First-principles data

Sr3Lu4O9 in R3, rhombohedral, at 600 kelvin by DFT-r2SCAN → ω at 50% κph accumulation 50 1/cm, ω at 90% κph accumulation 123 1/cm
FrLuSe2, (11-20) thin film, film thickness ~8 Å, plane indexed on the ordered lattice, Rb replacing the outermost Fr atoms by DFT-r2SCAN → electron affinity 2.05 eV
AgAuZn6 in R-3, rhombohedral by DFT-r2SCAN → average Ag Bader charge -0.36 e, average Au Bader charge -0.84 e, average Zn Bader charge 0.20 e
LaPd2In3 in P6/mmm, hexagonal by DFT-r2SCAN → compression modulus 94 GPa
AgIn3Se5 in P1, triclinic, electrons as charge carriers by r2SCAN+SOC → Seebeck coefficient at 900 K and a carrier concentration of 1e+18 cm⁻³ -374 uV/K, Seebeck coefficient at 900 K and a carrier concentration of 1e+19 cm⁻³ -196 uV/K, Seebeck coefficient at 900 K and a carrier concentration of 1e+20 cm⁻³ -72 uV/K
MgBePb2As4 in I-4, tetragonal by SevenNet-l3i5 (machine-learned potential) → frequency of the lowest Γ-point optical mode (negative values denote imaginary frequencies) 47.95 1/cm
BaAg4 in Fmmm by DFT-r2SCAN → Re εr at 633 nm wavelength -5.9, ε2 at 633 nm 13
Cd6HgSe3Te4 in Imm2, orthorhombic, Sb-on-Te substitution (Sb(Te)) (site 1 of 4), sublattice concentration 1/8 by DFT-HSE06 (remark: doubtful: it includes the strain energy of another functional's geometry) → energy of substitution 1.97 eV
Ru5AuGa6 in Immm, orthorhombic by DFT-r2SCAN → bare intraband plasma frequency ħω_p 4.42 eV, minimum unscreened plasma energy over polarizations 3.36 eV, lowest bulk plasmon energy 19.10 eV, solar absorptance αs (opaque) 47 %, visible light transmittance of a 10 nm film 29 %, energy width ΔE of the hyperbolic window 0.00 eV
SrPd3Ag2 in P6/mmm, hexagonal by DFT-r2SCAN → density of states at the Fermi energy 0.35 per eV per atom
La3RhIrPdSn3 in P-6, hexagonal, Sn-119 Mossbauer data by DFT-r2SCAN → Sn isomer shift relative to CaSnO3 or SnO2 1.80 mm/s, Sn quadrupole splitting -0.89 mm/s, Sn-site Vzz 9.41 ×10²¹ V/m², tin electric field gradient (EFG) asymmetry parameter 0.96
NbIrZn in P-62m by DFT-r2SCAN → density of states at the Fermi energy 0.75 per eV per atom
Ta2TiVN4 in P4mm, tetragonal by vdW-DF3-opt2 → density of states N(E) averaged over approximately EF ± 0.2 eV 0.535 states/eV per atom
SrCaPt2Al in Imm2 by DFT-PBEsol → V/N 22.0 Å^3/atom
SrNiSn3 in Pmn21, orthorhombic by DFT-r2SCAN → density of states at the Fermi level with spin-orbit coupling 0.35 per eV per atom
Hf4Rh5Pt in C2/m, monoclinic by DFT-r2SCAN → E_form -0.99 eV/atom
Eu2RhPdGa4 in Amm2, orthorhombic by DFT-r2SCAN → electron occupation of the 4d subshell per palladium atom 9.2, occupied Pd 4d band centre relative to EF -3.65 eV, electron occupation of the 4s subshell per gallium atom 1.1, occupied Ga 4s band centre relative to EF -6.48 eV, electron occupation of the 4p subshell per gallium atom 2.0, occupied Ga 4p band centre relative to EF -2.76 eV
orthorhombic cesium lead bromide in Pnma, orthorhombic by r2SCAN+rVV10 → shortest Pb–Br bond length 2.98 Å, shortest Cs–Br bond length 3.62 Å
kotulskite (palladium monotelluride) in P63/mmc, hexagonal by HISS → V/N 21.2 Å^3/atom [expt.: volume 21.17 Å³/atom (diffraction)]
Ca2Os2Ge2C in C2/m, on the lattice of Ca2Fe2Ge2C by DFT (LDA) → density of states N(E) averaged over approximately EF ± 0.2 eV 0.347 states/eV per atom
Sc2PBi in R-3m, rhombohedral, neutral O interstitial defect (O(i)), 28-atom cell, μi = μi(pure element) by r2SCAN+D3(BJ)-ATM → defect formation enthalpy ΔHf -1.76 eV
Nb4GeC2P in P-6m2, hexagonal by DFT-r2SCAN → ε2 at 0.5 eV excluding the intraband (Drude) term 49, ε2 at 0.75 eV excluding the intraband (Drude) term 35, ε2 at 1 eV excluding the intraband (Drude) term 43, ε2 at 1.25 eV excluding the intraband (Drude) term 32, ε2 at 1.5 eV excluding the intraband (Drude) term 27, ε2 at 2 eV excluding the intraband (Drude) term 20
TiAl3-type VPt3, at 300 kelvin by DFT-r2SCAN → median free path of the heat carriers 13 nm, κ-weighted median phonon speed 1.8 km s⁻¹, median lifetime of the phonons responsible for heat conduction 7.0 ps
Ca2LaCu in P4mm, tetragonal by PET-OMat-S (machine-learned potential) → E_form -0.03 eV/atom